First-principles data

Q: What does PET-OMat-S (machine-learned potential) give for MgHg2SSe2 in Cmc21?
A: The V/N is 28.1 Å³ per atom.

Q: What does WC give for tetragonal AuPtSr2 in No. 123?
A: The V/N is 25.3 Å³ per atom.

Q: What does DFT-HSE06 give for cubic Nb3TaAl4Sr8O24 in No. 221?
A: The V/N is 11.7 Å³ per atom.

Task: estimate the DFT-r2SCAN result for rhombohedral Bi2O3 in No. 160.
Answer: V/N 27.3 Å³ per atom
When Bi2O3 (P-421c) is measured, the volume is 16.91 Å³/atom (diffraction).

Q: What does DFT-r2SCAN give for tetragonal Zn2Ag2Y in No. 139?
A: The V/N is 19.2 Å³ per atom.

Task: estimate the rVV10 result for orthorhombic ZnCd2Mg3O6 in No. 38.
Answer: V/N 13.0 Å³ per atom

Q: What does PET-OMat-S (machine-learned potential) give for tetragonal ZrSiS4 in No. 141 (under 2 GPa)?
A: The V/N is 21.1 Å³ per atom.

Task: estimate the DFT-r2SCAN result for orthorhombic In2Cd3Zn2S8 in No. 22.
Answer: V/N 24.1 Å³ per atom

Task: estimate the DFT-r2SCAN result for hexagonal NiPdCo2 in No. 187.
Answer: V/N 11.9 Å³ per atom

Q: What does DFT-r2SCAN give for Y2ZnGeO6 in I41/a?
A: The V/N is 12.5 Å³ per atom.

Q: What does DFT-r2SCAN give for Y2Pd2Pt4B in I4/mmm?
A: The V/N is 16.3 Å³ per atom.

Q: What does SevenNet-l3i5 (machine-learned potential) give for L12 Co3Ti?
A: The V/N is 11.7 Å³ per atom.
Experimentally, Co3Ti (Pm-3m) has a volume of 11.80 Å³/atom (diffraction).

Q: What does DFT-r2SCAN give for Ba16Ag8Sc7GaO32 in I4/mmm?
A: The V/N is 17.7 Å³ per atom.

Task: estimate the optB86b-vdW result for haydeeite (Cu3MgO6H6Cl2).
Answer: V/N 10.7 Å³ per atom
Experimentally, it has a volume of 10.88 Å³/atom (293 K, diffraction).

Task: estimate the rev-vdW-DF2 result for monoclinic In2Na2GeSe6 in No. 9.
Answer: V/N 28.9 Å³ per atom
Measurements on it find a volume of 28.33 Å³/atom (293 K, diffraction).

Task: estimate the DFT-r2SCAN result for orthorhombic AmBe2Si2O7 in No. 31.
Answer: V/N 10.7 Å³ per atom

Q: What does r2SCAN+rVV10 give for Ga2SiTe5 in P42/m?
A: The V/N is 31.9 Å³ per atom.

Q: What does DFT (LDA) give for rhombohedral Co3Ge2S2 in No. 166?
A: The V/N is 12.9 Å³ per atom.

Q: What does DFT-PBEsol give for trigonal K2RbI3 in No. 164?
A: The V/N is 44.9 Å³ per atom.

Task: estimate the mBEEF result for rhombohedral TlSbTe2 in No. 166 (under 1.5 GPa).
Answer: V/N 32.1 Å³ per atom
Experimentally, TlSbTe2 (R-3m) at ambient pressure has a volume of 32.93 Å³/atom (diffraction).

Task: estimate the MACE-MPA-0 (machine-learned potential) result for cubic AlCoIrZr in No. 216 ((001) in-plane biaxial strain of +1.2%).
Answer: V/N 15.3 Å³ per atom

Task: estimate the r2SCAN+rVV10 result for orthorhombic In4Se3 in No. 58.
Answer: V/N 27.8 Å³ per atom

Task: estimate the DFT-r2SCAN result for hexagonal MnRbH3 in No. 194.
Answer: V/N 16.4 Å³ per atom

Task: estimate the MACE-MPA-0 (machine-learned potential) result for hexagonal Al3CoNb3Ge2 in No. 189.
Answer: V/N 15.3 Å³ per atom